## Br7 Cl5 Sr6 (Amm2, no. 38)
HSE06 hybrid DFT results
calculated band-gap energy: 5.91 eV

## C8 N8 Ni2 W1 (I4/mcm, no. 140), positive charge carriers (holes)
r2SCAN + SOC results
remark: The undoped crystal's own electrons and holes change the coefficient by 10 μV/K or more up to 10¹⁸ per cm³ at 900 K, and the second set's often at heavier doping and lower temperature too. Those values hang on the gap, and on giving electrons and holes the same relaxation time. r2SCAN usually makes a gap too narrow
Seebeck coefficient at 900 K and a carrier concentration of 1e+18 cm⁻³: 593 μV/K
Seebeck coefficient at 900 K and a carrier concentration of 1e+19 cm⁻³: 463 μV/K
Seebeck coefficient at 900 K and a carrier concentration of 1e+20 cm⁻³: 266 μV/K

## Fe-langasite Sr3Fe3SbSi2O14, at T = 300 K
r2SCAN+U results
phonon frequency below which 50% of the heat is carried for a grain size of 100 nm: 83 cm-1
phonon frequency below which 90% of the heat is carried for a grain size of 100 nm: 346 cm-1

## C2 Sb1 Zr4 (Cmcm, no. 63)
r2SCAN meta-GGA results
nearest-neighbour bond length d(Zr–C): 2.30 Å
nearest-neighbour bond length d(Zr–Sb): 2.83 Å

## tetragonal LiMnO2 (I41/amd)
r2SCAN+U results
largest local spin moment inside an integration sphere: 3.30 μB
mean spin-splitting energy over the uppermost 1 eV of the occupied bands: 0.079 eV
avg. spin splitting (CBM to CBM + 1 eV): 0.012 eV
observed: LiMnO2 (Pmmn): ordered moment 3.69 μB (for Mn, 11 K, neutron powder diffraction)

## Zn7 Zr1 (P4/mmm, no. 123)
r2SCAN meta-GGA results
average Bader charge of Zr: 1.25 e
average Bader charge of Zn: -0.18 e

## In3Ga3PAs5 (P1)
DFT (PBEsol) results
enthalpy of mixing ΔH_mix from the Cm end members Ga6PAs5 and In6PAs5: 18.94 meV per atom

## BaLaCuO4 (I4mm)
r2SCAN and HSE06 results
maximum longitudinal piezoelectric stress coefficient: 1.98 C/m²
maximum longitudinal piezoelectric coefficient d33*: 18.7 pC/N
maximum shear piezoelectric response d_shear: 17.1 pC/N
unsigned hydrostatic piezo coefficient dh: 8.5 pC/N
highest longitudinal piezoelectric coefficient g: 70.6 mV m/N
maximum k_t²: 9.9 %

## zinc-blende InAs
PET-MAD, Reuss's bound at 300 K, on a structure that the potential relaxed and DFT didn't results
bulk elastic modulus: 54 GPa
observed: bulk modulus 61 GPa

## Mo1 Nb4 Ta2 (P-1, no. 2)
r2SCAN meta-GGA results
formation energy per atom: -0.03 eV per atom

## β-HfMo2O8 (C2/c), F on O's site, site 8f at 0.09 0.11 0.58
r2SCAN with HSE06 band edges results
remark: further charges may be stable
number of unpaired electrons (q = +1): 0.00
number of unpaired electrons (q = 0): 1

## Cu2 Na2 O6 Te1 (C2/m, no. 12)
r2SCAN meta-GGA results
electron effective mass: 23.00 m0

## Ca1 F8 Li2 Lu1 (I-4, no. 82)
HSE06 hybrid DFT results
largest unsigned sphere-projected magnetic moment among fluorine sites: 0.13 μB

## In2 Mg1 O4 (P4_122, no. 91)
r2SCAN meta-GGA results
EFG Vzz (Mg): -0.27 ×10²¹ V/m²
magnesium electric field gradient (EFG) asymmetry parameter: 0.08
Mg quadrupolar coupling magnitude: 1.30 MHz
highest nuclear quadrupole resonance frequency of magnesium: 0.388 MHz

## CaScAgAu (P4mm)
r2SCAN meta-GGA results
absorption cross section per particle volume (C_abs/V) for a small sphere immersed in water, 400 to 700 nm: 34 μm²/μm³
absorption cross section per particle volume (C_abs/V) for a small sphere immersed in water, 700 to 1350 nm: 7.4 μm²/μm³

## MnGeP2 (I-42d)
optB88-vdW results
formation energy per atom: -0.10 eV per atom